DFT results

r²SCAN+rVV10 run on SrGaAlSe4 [P4/nbm], at 300 K finished: κ_lat (a axis) = 2.0 W/(m K), lattice contribution to the b-axis thermal conductivity = 2.0 W/(m K), κL along c = 4.5 W/(m K)
r2SCAN run on Ag2CdZn3Ga2S8 [P1], (010) face, S termination above Ag, from the bulk band edges finished: CBM depth below vacuum = 4.3 eV
r2SCAN run on BaB2S4 [Cc] finished: Ba phonon band center = 73 cm-1, B phonon band center = 629 cm-1, S phonon band center = 271 cm-1
r2SCAN run on TiCu2 [Cmcm], (110) face finished: surface energy per unit area = 2.1 J/m²
r²SCAN+rVV10 run on Y3SbTe2 [P-3m1] finished: C11 = 111 GPa, C12 = 35.9 GPa, C13 = 54.1 GPa, C33 = 91.4 GPa, C44 = 56.0 GPa, C14 = 26.7 GPa
r²SCAN+rVV10 run on amorphous Si89Ba11 oxynitride with 75% N (remark: a learned potential made the glass) finished: ρ = 3.264 g/cm^3, Young modulus = 155.449 GPa, average cation coordination = 4.395, average distance between bonded atoms = 1.952 Å, energy of formation ΔEf = -1.527 eV atom⁻¹
HSE06 run on Li2PbGeS3Se [Cm], +1% biaxial strain in the (010) plane finished: calculated band gap = 2.8 eV
r2SCAN run on Ra2CaReO6 [Fm-3m] finished: ε2 at 3 eV excluding the intraband (Drude) term = 0.48, ε2 at 5 eV excluding the intraband (Drude) term = 2.8
r²SCAN+U and HSE06 run on ZnMnSnF6 [P-31c] finished: electronic dielectric constant = 2.68, ionic dielectric constant ε_ion = 27.8, RI = 1.64, optical birefringence = 0.004, optical reflectivity at photon energies below Eg = 0.058, electronic polarizability = 11.2 Å³ per formula unit
r2SCAN run on Sr8InAl2 [Immm] finished: Vzz at the In nucleus = -2.14 ×10²¹ V/m², EFG asymmetry (In) = 0.60, absolute value of eQV_zz/h at the indium nucleus = 39.9 MHz, highest zero-field quadrupole resonance frequency of the In nuclei = 6.45 MHz, Vzz at the Al nucleus = 1.10 ×10²¹ V/m², EFG asymmetry (Al) = 0.82
r²SCAN + SOC run on Ni3Pt [P63/mmc] finished: spin part of the magnetisation = 0.70 T; vs lab value: Ni0.75Pt0.25 (alloy): saturation moment per atom = 0.44 μB
r2SCAN run on TaW7 [Im-3m], at 600 K (remark: metallic, and in good metals electrons carry most of the heat; by r2SCAN, their part is 170 W/(m K) at 300 K; the lattice part leaves out scattering by electrons, so may be too high) finished: lattice thermal conductivity κL = 55 W/(m K), κ_lat without phonon-isotope scattering = 60 W/(m K), polycrystalline lattice thermal conductivity (100 nm grain size) = 31 W/(m K), lattice heat diffusivity = 21 mm²/s, CV/V = 2.54 MJ/(m³ K), specific-heat-weighted anharmonic phonon linewidth in percent of frequency = 0.15
r2SCAN run on Zr2Ir4Zn3 [C2/m] finished: unscreened intraband plasma energy = 3.39 eV, minimum principal-axis bare plasma energy ħω_p,min = 3.05 eV, energy of the lowest plasmon mode = 15.29 eV, solar absorptance αs (opaque) = 43 %, luminous transmittance of a 10 nm thick film = 21 %, width of the photon-energy range with hyperbolic dispersion = 0.00 eV
r²SCAN with HSE06 band edges run on rocksalt ScN [Fm-3m], Al at the Sc position, in the growth that favours it most finished: E_form at the VBM (q = 0) = 1.28 eV
BLYP run on WPtCu [P-6m2], on the lattice of NbPtCu finished: DOS within ~0.2 eV of EF = 0.465 states/eV per atom, ⟨vF⟩ = 4.860 10⁵ m/s
HSE06 run on Mg2CdS3 [Fdd2] finished: calculated band gap = 3.6 eV
r²SCAN with HSE06 band edges run on Al/Ga2AsSb(110) Schottky junction (remark: this method failed a lab check: a barrier's change between two contacts on one III–V crystal; this method failed a lab check: a barrier's change between two nitrides or other such compounds on Si or Ge) finished: electron barrier height = 0.19 eV, hole barrier height = 0.22 eV
HSE06 run on rocksalt CsBr finished: calculated minimum direct band gap = 5.57 eV, calculated Eg^SOC = 5.39 eV, calculated direct gap Eg,dir with spin-orbit coupling included = 5.39 eV; vs lab value: CsBr (Pm-3m): band gap = 7.3 eV
HSE06 run on K2H2Te [C2/c] finished: K0 = 14 GPa
AM05 run on A15 V3Pt (remark: doubtful: it includes the strain energy of another functional's geometry) finished: heat of formation = -0.4 eV atom⁻¹
r²SCAN + SOC run on ordered RuAs1.5P0.5 [Pm], p-type transport (remark: The undoped crystal's own electrons and holes change the coefficient by 10 μV/K or more up to 10¹⁸ per cm³ at 600 K and up to 10²⁰ at 900 K, and the second set's often at heavier doping and lower temperature too. Those values hang on the gap, and on giving electrons and holes the same relaxation time. r2SCAN usually makes a gap too narrow. HSE06 gives these bands a gap of 0.84 eV) finished: thermoelectric power at room temperature and a carrier density of 1e+18 cm⁻³ = 435 μV/K, thermoelectric power at room temperature and a carrier density of 1e+19 cm⁻³ = 251 μV/K, thermoelectric power at room temperature and a carrier density of 1e+20 cm⁻³ = 132 μV/K, thermoelectric power at room temperature and a carrier density of 1e+21 cm⁻³ = 70 μV/K
r²SCAN with HSE06 band edges run on Cu2Al2TeSe3 [C2], vacancy on the Te sublattice, in the growth that favours it most finished: E_form at the VBM (q = +2) = 1.42 eV, E_form at the VBM (q = +1) = 2.51 eV, E_form at the VBM (q = 0) = 2.71 eV, E_form at the VBM (q = -1) = 3.99 eV, E_form at the VBM (q = -2) = 5.87 eV
r2SCAN run on LaNiAs2 [I-4m2] finished: electronic DOS at the Fermi energy = 0.41 per eV per atom
PBEsol run on InGa2AlP4 [P-4m2], +1% biaxial strain in the (001) plane, other dimensions held finished: calculated lowest direct band-gap energy E_dir = 1.269 eV
WC run on ScZrIn [P63/mmc] finished: DOS within ~0.2 eV of EF = 1.434 states/eV per atom
r2SCAN run on Ba2Zn2Sn [Cmmm] finished: ε2 at 3 eV excluding the intraband (Drude) term = 8.7, ε2 at 5 eV excluding the intraband (Drude) term = 4.2
PBEsol run on Y6O3N2 [C2/m] finished: DOS within ~0.4 eV of EF = 0.330 states/eV per atom, arithmetic mean of the Voigt and Reuss shear moduli = 86.94 GPa, Hill Young's modulus EH = 215.4 GPa, νH = 0.239, longitudinal sound speed in the polycrystalline material = 6.497 km/s, shear sound speed (polycrystalline) = 3.806 km/s
optB88-vdW run on RbBaHgBi [F-43m] finished: average electron effective mass = 0.17 m_0
r²SCAN+rVV10 run on CuCoMnSe3 [P21/m] finished: absolute value of eQV_zz/h at the cobalt nucleus = 51.6 MHz, highest zero-field quadrupole resonance frequency of the Co nuclei = 10.9 MHz, Vzz at the Mn nucleus = -2.06 ×10²¹ V/m², EFG asymmetry (Mn) = 0.80, absolute value of eQV_zz/h at the manganese nucleus = 16.4 MHz, highest zero-field quadrupole resonance frequency of the Mn nuclei = 4.49 MHz
r2SCAN run on TiZnInGa [Pmmm] finished: K0 = 104 GPa
r2SCAN run on Fe3Sn2Ge [P6/mmm] finished: number of electrons in occupied 4s states per Ge atom = 1.6, band center ε_4s − EF of occupied Ge states = -8.91 eV, number of electrons in occupied 4p states per Ge atom = 2.9, band center ε_4p − EF of occupied Ge states = -3.46 eV
r²SCAN+rVV10 run on GdTe3 [Cmcm] finished: atomic volume = 30 Å^3/atom